Calculated properties

Formula & Space group & Functional & Remark & Result & observed \\
\hline
D022 niobium trialuminide (NbAl3) & - & PET-OMAD-S (machine-learned potential) & - & entropy (298.15 K) 94.72 J/(mol K) & - \\
tetragonal SrPd$_{2}$Si$_{2}$ & I4/mmm & GGA-PBEsol & - & softest optical mode frequency at q = 0 (negative if unstable) 104.3 cm⁻¹; linear CTE α$_{avg}$ (300 K) 13.62 ppm/K; mean Gruneisen parameter ⟨γ⟩ (300 K) 1.942; heat capacity at 300 K under constant pressure 120.65 J/(mol K); entropy (298.15 K) 165.85 J/(mol K) & - \\
rhombohedral CaMgZr$_{2}$N$_{4}$ & R$\bar{3}$m & PBEsol, harmonic & - & ω$_{upper}$/ω$_{lower}$ for the first phonon band gap (PBEsol, 1 if none) 1; ZPE (PBEsol) 64.7 meV per atom; harmonic lattice entropy at 298 K from PBEsol phonons 141.6 J/(mol K) & - \\
trigonal RuIr & P$\bar{3}$m1 & GGA-PBEsol & - & softest optical mode frequency at q = 0 (negative if unstable) 101.0 cm⁻¹; linear CTE α$_{avg}$ (300 K) 5.813 ppm/K; CTE perpendicular to c at 300 K 5.168 ppm/K; linear expansion coefficient α$_{∥c}$ at 300 K 7.103 ppm/K; mean Gruneisen parameter ⟨γ⟩ (300 K) 2.229; heat capacity at 300 K under constant pressure 48.50 J/(mol K) & - \\
orthorhombic LiHg$_{2}$Cd & Cmcm & PET-OMAD, quasi-harmonic to first order, at constant pressure (on a structure that the potential relaxed and DFT didn't) & - & MLIP-predicted specific heat at constant pressure at 300 K 104.0 J/(mol K) & - \\
tetragonal K$_{2}$BrCl & P4/mmm & PET-OMAD-S (machine-learned potential) & - & linear CTE α$_{avg}$ (300 K) 42.16 ppm/K; mean Gruneisen parameter ⟨γ⟩ (300 K) 1.660; heat capacity at 300 K under constant pressure 103.96 J/(mol K); entropy (298.15 K) 183.72 J/(mol K) & - \\
K & Fm-3m & GGA-PBEsol & doubtful & linear CTE α$_{avg}$ (300 K) 59.86 ppm/K; mean Gruneisen parameter ⟨γ⟩ (300 K) 1.120; heat capacity at 300 K under constant pressure 26.87 J/(mol K); entropy (298.15 K) 61.50 J/(mol K) & K (Im-3m): linear thermal expansion coefficient = 83 10⁻⁶/K (295 K), heat capacity = 29.4 J/(mol K), standard entropy = 64.7 J/(mol K) (298 K); K (bcc, Im-3m): Grüneisen parameter = 1.34 \\
orthorhombic YbNiIn$_{4}$ & Cmcm & r2SCAN, harmonic, at constant volume & - & harmonic heat capacity at 298 K by r2SCAN 145.8 J/(mol K) & - \\